compound & method & volume of the conventional unit cell [Å³] \\
\hline
LiVO2 (R-3m, hexagonal axes, 12 atoms per cell, 298 K) & experiment & 103.1 \\
Ga2Ho3 (Ga2Gd3 type, I4/mcm, 80 atoms per cell) & experiment & 1940 \\
LaNi3Mn2 (CaCu5 type, P6/mmm, Z = 1, powder, nominal composition, neutron diffraction) & experiment & 96.1 \\
HfCl (R-3m, hexagonal axes, 12 atoms per cell, Guinier X-ray powder diffraction) & experiment & 261.4 \\